Simulation summary

[WC] stannite copper cadmium germanium selenide, Br-on-Se substitution, substitution level 1/16: calculated largest energy gap near the Fermi level = 0.220 eV, calculated ε(lowest unoccupied) − ε(highest occupied) = 0.000 eV; vs observed: undoped Cu2CdGeSe4 (α, stannite type, I-42m): band gap = 1.29 eV
[HISS] Al2O3 (space group Pbcn): calculated largest energy gap near the Fermi level = 8.896 eV, calculated ε(lowest unoccupied) − ε(highest occupied) = 8.896 eV; vs observed: Al2O3 (sapphire, R-3c): band gap = 9.0 eV (300 K)
[r²SCAN] tetragonal indium monoarsenide (space group P42/mnm), neutral interstitial In, periodic cell with 32 atoms: calculated largest energy gap near the Fermi level = 0.257 eV, calculated ε(lowest unoccupied) − ε(highest occupied) = 0.000 eV; vs observed: undoped InAs (sphalerite, F-43m): band gap = 0.36 eV (at Γ)
[r2SCAN+rVV10] RbMgBi (space group P4/nmm), Sb substituting for Bi, 1 in 8: calculated largest energy gap near the Fermi level = 0.869 eV, calculated ε(lowest unoccupied) − ε(highest occupied) = 0.869 eV
[vdW-DF-cx] chalcopyrite silver indium ditelluride, Mo-on-Ag substitution, 10% Mo-doped: calculated largest energy gap near the Fermi level = 0.297 eV, calculated ε(lowest unoccupied) − ε(highest occupied) = 0.000 eV; vs observed: undoped AgInTe2 (I-42d): band gap = 0.95 eV (300 K, thermal gap)
[HSE12s] anti-ReO3 tricopper nitride, Mn-on-Cu substitution, substitution level 1/24 (remark: doubtful: the moment doesn't fit the electron count, so bands are partly filled on this k-mesh): calculated largest energy gap near the Fermi level = 0.831 eV, calculated ε(lowest unoccupied) − ε(highest occupied) = 0.000 eV, total spin magnetic moment of the cell = 4.5 μB, highest spin moment of any atom = 3.965 μB; vs observed: undoped Cu3N (anti-ReO3, Pm-3m): optical gap = 1.92 eV (UV-vis absorption)
[HSE06] trigonal SrRu2O6 (space group P-31m), Ir-on-Ru substitution, substitution level 1/6 (remark: doubtful: the cells may be in different spin or electronic states, so their differences needn't come from the stated change): calculated largest energy gap near the Fermi level = 1.823 eV; vs observed: undoped SrRu2O6 (P-31m): band gap = 0.4 eV (single crystal, 10 K, Ru L3 RIXS)
[CAM-B3LYP] SrSiO3 (space group Pm-3m), Mg substituting for Sr, 1 in 8: calculated largest energy gap near the Fermi level = 8.241 eV, calculated ε(lowest unoccupied) − ε(highest occupied) = 8.241 eV
[HSE06] alpha-P3N5 (space group C2/c), Se substituting for N (site 3 of 3), 1 in 30: calculated largest energy gap near the Fermi level = 1.873 eV, calculated ε(lowest unoccupied) − ε(highest occupied) = 1.231 eV, total spin magnetic moment of the cell = 1 μB, highest spin moment of any atom = 0.098 μB; vs observed: P3N5 (amorphous): optical gap = 5.1 eV (film, approximate value)
[DD-RSH-CAM] MgCdHgTe3 (space group P-4m2), neutral Cd vacancy, 24-atom cell (remark: doubtful: the moment doesn't fit the electron count, so bands are partly filled on this k-mesh): calculated largest energy gap near the Fermi level = 0.889 eV, calculated ε(lowest unoccupied) − ε(highest occupied) = 0.000 eV, total spin magnetic moment of the cell = 0.750 μB, highest spin moment of any atom = 0.218 μB
[PBEsol] Y2Sc3In2N7 (space group R3m), Lu substituting for Sc (site 3 of 3), 1 in 9 (remark: doubtful: it relaxed to a cell whose proportions differ from the given one's by over 8%): calculated largest energy gap near the Fermi level = 0.622 eV, calculated ε(lowest unoccupied) − ε(highest occupied) = 0.622 eV
[mBJ] monoclinic Li3BiO4 (space group P2/c), neutral O-site vacancy (5-fold site), periodic cell with 32 atoms: calculated largest energy gap near the Fermi level = 1.499 eV, calculated ε(lowest unoccupied) − ε(highest occupied) = 1.499 eV